Experiment gives TlAlF4 (I4/mcm) a volume of 14.11 Å³/atom (diffraction).
Q: What does DFT-r2SCAN give for tetragonal thallium tetrafluoroaluminate in I4/mcm?
A: The volume is 13.7 Å^3/atom.

Q: What does HISS give for tetragonal ZrNb2Cd in P4_2/mmc?
A: The volume is 19.4 Å^3/atom.

Task: estimate the PET-MAD-S 1.6+D3(BJ) (machine-learned potential) result for Ca2CdZnSe4 in Pmm2.
Answer: volume 29.7 Å^3/atom

Task: estimate the DFT-r2SCAN result for ζ-V4C3.
Answer: volume 9.7 Å^3/atom

Q: What does DFT-r2SCAN give for tetragonal MgY2ZrN4 in I-42m?
A: The volume is 16.3 Å^3/atom.

Task: estimate the DFT-r2SCAN result for Na3Mn2TaSe6 in C2/m.
Answer: volume 22.2 Å^3/atom

In the lab, unstrained ZnS (F-43m) shows a volume of 20.51 Å³/atom (diffraction).
Q: What does Stillinger-Weber (force field) give for zinc-blende ZnS in F-43m (uniaxial strain ε = -1% along [001])?
A: The volume is 19.7 Å^3/atom.

Task: estimate the MACE-MPA-0 (machine-learned potential) result for trigonal CGe4Si in P3m1.
Answer: volume 18.8 Å^3/atom

Task: estimate the DFT-r2SCAN result for rhombohedral KAl2SnBi3 in R3m.
Answer: volume 35.3 Å^3/atom

Q: What does DFT-r2SCAN give for tetragonal MgTiZn in P4/nmm?
A: The volume is 17.7 Å^3/atom.

Q: What does vdW-DF-cx give for tetragonal Si4C3Ge in I-42m?
A: The volume is 12.8 Å^3/atom.

Task: estimate the DFT-r2SCAN result for a random alloy of Y0.25Zr0.75B2 in P6/mmm.
Answer: volume 10.7 Å^3/atom

Q: What does PET-OMat-S (machine-learned potential) give for orthorhombic Ba2Pd3P in Pmm2?
A: The volume is 26.0 Å^3/atom.

Task: estimate the DFT-r2SCAN result for orthorhombic MgPd3Au2 in Cmmm.
Answer: volume 15.9 Å^3/atom

Q: What does DFT-r2SCAN give for orthorhombic AgAlTi2O6 in Pnma?
A: The volume is 10.6 Å^3/atom.

As measured, KEr2CuSe4 (Cmcm) has a volume of 24.69 Å³/atom (diffraction).
Q: What does DFT-r2SCAN give for KEr2CuSe4 in Cmcm?
A: The volume is 25.0 Å^3/atom.

Q: What does r²SCAN+rVV10 give for rhombohedral Rb2Ba3Si4Te4O24 in R-3?
A: The volume is 14.0 Å^3/atom.

Q: What does DFT-r2SCAN give for Pb2Rh2O7 in Fd-3m?
A: The volume is 11.9 Å^3/atom.

Task: estimate the DFT-r2SCAN result for triclinic Sr2MnAlS5 in P1.
Answer: volume 22.4 Å^3/atom

Q: What does PET-OMat-S (machine-learned potential) give for Y2Co3Ru3Ni4 in P6/mmm (1 + 1 superlattice)?
A: The volume is 14.7 Å^3/atom.

Q: What does DFT-r2SCAN give for orthorhombic V5WCr6 in Cmmm?
A: The volume is 12.9 Å^3/atom.

Q: What does DFT-r2SCAN give for a random alloy of Zn0.733Pd0.267S in F-43m?
A: The volume is 19.3 Å^3/atom.

Task: estimate the MACE-MPA-0 (machine-learned potential) result for MnCu2Ga in Fm-3m (started as Fm-3m).
Answer: volume 13.4 Å^3/atom

Q: What does DFT-r2SCAN give for Sn2S3Se in Ima2?
A: The volume is 24.6 Å^3/atom.